| Formula | Space group | System | Theory | Remark | Result | expt. |
|---|---|---|---|---|---|---|
| HgH2PO4 | No. 2 | - | HSE06+D3 | - | total magnetic moment per atom 0.00 μ_B/atom | - |
| CuNiCo3O8 | Cm | - | r²SCAN+U | - | ρ 5.57 g/cm^3; formation energy ΔE_cp relative to the most competing phases 101 meV/atom | - |
| Mn3SeS2 | No. 139 | - | HSE06+D3 | - | calculated E_g (direct) 2.76 eV; ρ 4.85 g/cm^3 | - |
| ScAlN2 | No. 115 | -2.4% biaxial strain in the (001) plane | PET-MAD-S 1.6+D3(BJ) (machine-learned potential) | - | lowest q = 0 optical phonon frequency ν_opt (minus sign if imaginary) 268.7 cm^-1 | - |
| hcp Hf | No. 194 | - | DFT (PBEsol) | without LO-TO splitting | top zone-centre optical mode 105 cm^-1 | - |
| NbFeCoZn | F-43m | - | r2SCAN meta-GGA | - | K_0 157 GPa | - |
| BiNbO4 | No. 15 | - | HSE06 hybrid DFT | - | calculated E_g (direct) 3.76 eV | BiNbO4 (P-1): optical gap = 3.36 eV (at an unstated temperature, by diffuse reflectance, on a polycrystal) |
| Na2MgGeO4 | No. 7 | - | r2SCAN meta-GGA | - | cell volume per atom 13.3 Å^3/atom | - |
| AlB2N2P | No. 119 | -3.6% uniaxial strain along [100] | HSE06@PBE | - | calculated energy gap 1.51 eV | - |
| Ge2O3 | No. 148 | - | rev-vdW-DF2 | - | cell volume per atom 13.8 Å^3/atom | - |
| LaBO3 | P212121 | no spin | DFT (PBE) | - | cell volume per atom 14.0 Å^3/atom | LaBO3 (Pnma): volume = 12.39 Å³/atom (296 K, diffraction) |
| PbBi2S4 | Pnma | - | r2SCAN meta-GGA | - | ρ 6.85 g/cm^3; formation energy ΔE_cp relative to the most competing phases 0 meV/atom; cohesive energy 3.24 eV atom⁻¹ | density = 7.18 g/cm³ (galenobismutite, orthorhombic, calculated from X-ray cell) |
| GeSi grown at 650 °C with 10% Si and Cd doping of 10^16.9 cm⁻³ | - | - | r²SCAN | - | supersaturation expressed as a chemical potential difference 0.263 eV | - |
| NaMoS2 | No. 2 | - | LAK | - | calculated electronic band gap from the Lebeda–Aschebrock–Kümmel (LAK) meta-GGA 1.13 eV | - |
| ilmenite AgSbO3 | R-3 | temperature: 300 | PET-MAD, anharmonic (SCPH), at 300 K, on a structure that the potential relaxed and DFT didn't | - | volume at room temperature from SCPH with a machine-learned potential 14.05 Å^3/atom | AgSbO3 (Fd-3m): volume = 13.44 Å³/atom (298 K, diffraction) |
| Eu3Ga2O7 | I4/mmm | - | r2SCAN meta-GGA | - | ρ 8.09 g/cm^3; cohesive energy 5.43 eV atom⁻¹; DOS at the Fermi level 0.98 per eV per atom | - |
| Ge5Si | P3m1 | +0.75% biaxial strain in the (11-20) plane | rev-vdW-DF2 | - | calculated energy gap 0.00 eV | - |
| Cs3GeI3Br2 | Amm2 | - | r²SCAN+rVV10 | - | ρ 4.09 g/cm^3; formation energy ΔE_cp relative to the most competing phases 16 meV/atom; cohesive energy 2.95 eV atom⁻¹ | - |
| KMgRhF6 | No. 33 | - | rev-vdW-DF2 | - | total magnetic moment per atom 0.00 μ_B/atom | - |
| CaLu2S4 | No. 12 | - | r2SCAN meta-GGA | - | highest hole effective mass in any crystal direction 2.29 m_0; energy separation between the highest and second-highest valence bands at the VBM k-point 0.00 eV; minimum interband spacing to the next-higher band over near-edge electron states 0.69 eV; minimum VB1–VB2 splitting over states near the VBM 0.00 eV | - |
| anatase TiO2 | I41/amd | -2.25% uniaxial strain along [001] | Buckingham (force field) | - | lowest q = 0 optical phonon frequency ν_opt (minus sign if imaginary) 229.6 cm^-1 | - |
| NbMoS2Br2 | No. 44 | no spin | r²SCAN+rVV10 | - | calculated energy gap 0.24 eV | - |
| In2P2O7 | No. 14 | - | r2SCAN meta-GGA | - | calculated energy gap 4.16 eV | - |
| La9Ni2As6Te2 | No. 166 | - | r2SCAN meta-GGA | - | ρ 6.24 g/cm^3; formation energy ΔE_cp relative to the most competing phases -9 meV/atom; cohesive energy 5.10 eV atom⁻¹; DOS at the Fermi level 0.22 per eV per atom | - |